DFT results

r2SCAN+rVV10 gives BaIn2Te4 (No. 82) a mean atomic volume of 38.4 Å³ per atom.
Experimentally, AlH3 (Pnnm) at ambient pressure has a volume of 9.52 Å³/atom (293 K, diffraction). PBEsol gives aluminum trihydride (AlH3) (No. 167) (pressurized to 3 GPa) a mean atomic volume of 7.5 Å³ per atom.
PBEsol predicts that BPSe4 (No. 82) has a mean atomic volume of 22.2 Å³ per atom.
r²SCAN gives Ge2Mg2Sr (No. 139) a mean atomic volume of 23.4 Å³ per atom.
r²SCAN gives MgNbPt (No. 216) a mean atomic volume of 19.5 Å³ per atom.
Experimentally, ThOTe (P4/nmm) has a volume of 21.27 Å³/atom (100 K, diffraction). rev-vdW-DF2 predicts that thorium oxide telluride (ThOTe) (No. 129) has a mean atomic volume of 21.6 Å³ per atom.
r2SCANh gives KLu3O5 (No. 31) a mean atomic volume of 14.5 Å³ per atom.
PBEsol gives LiNCO (R3m) a mean atomic volume of 10.7 Å³ per atom.
PET-OMAD-S (machine-learned potential) gives rock-salt CaSe (Fm-3m) (at 2 GPa) a mean atomic volume of 24.3 Å³ per atom.
r²SCAN predicts that CuFe3O6 (No. 155) has a mean atomic volume of 9.9 Å³ per atom.
optB86b-vdW gives I4PdPt (No. 2) a mean atomic volume of 32.6 Å³ per atom.
r²SCAN predicts that CaLa2O6Zr (No. 146) has a mean atomic volume of 15.0 Å³ per atom.
PBEsol predicts that gamma-TiAl (P4/mmm) (+1.5% biaxial strain in the (001) plane) has a mean atomic volume of 16.0 Å³ per atom.
r2SCAN+rVV10 predicts that Na2PdP2 (Pbca) has a mean atomic volume of 17.8 Å³ per atom.
r2SCAN+rVV10 predicts that PbCuI3 (P63mc) has a mean atomic volume of 35.4 Å³ per atom.
Experiment gives unstrained CdTe (F-43m) a volume of 34.01 Å³/atom (diffraction). Stillinger-Weber (force field) gives zinc-blende CdTe (F-43m) (+1.5% uniaxial strain along [001]) a mean atomic volume of 34.6 Å³ per atom.
In the lab, InLiSn (F-43m) shows a volume of 24.80 Å³/atom (diffraction). PBEsol predicts that half-Heusler InLiSn has a mean atomic volume of 24.9 Å³ per atom.
r2SCAN+rVV10 predicts that BiHgRbSe3 (No. 63) has a mean atomic volume of 30.1 Å³ per atom.
r²SCAN gives Sr3AgAu2Sb3 (P63/mmc) a mean atomic volume of 28.4 Å³ per atom.
Measurements on BaS (Fm-3m) find a volume of 32.58 Å³/atom (diffraction). PBEsol gives rock salt barium monosulfide a mean atomic volume of 31.9 Å³ per atom.
As measured, Sb (R-3m) at ambient pressure has a volume of 30.20 Å³/atom (diffraction). PBEsol gives A7 elemental antimony (pressurized to 1 GPa) a mean atomic volume of 29.2 Å³ per atom.
In the lab, LiPt7 (Fm-3m) shows a volume of 14.41 Å³/atom (diffraction). MACE-MPA-0 (machine-learned potential) gives LiPt7 (Fm-3m) a mean atomic volume of 15.1 Å³ per atom.
PET-OMAD-S (machine-learned potential) predicts that C2HfZr (No. 123) has a mean atomic volume of 12.5 Å³ per atom.
r2SCAN+U predicts that Co5F14 (No. 2) has a mean atomic volume of 12.7 Å³ per atom.